DFT results

formula & symmetry & system & theory & result & experiment \\
\hline
B2 IrAl & - & - & DFT-r2SCAN & enthalpy of formation -1.04 eV atom⁻¹ & formation enthalpy -0.961 eV per atom (by direct synthesis calorimetry) \\
magnesium molybdate & C2/c, monoclinic & isolated sheet, 2 layers & MGGAC & CBM depth below vacuum 4.87 eV & - \\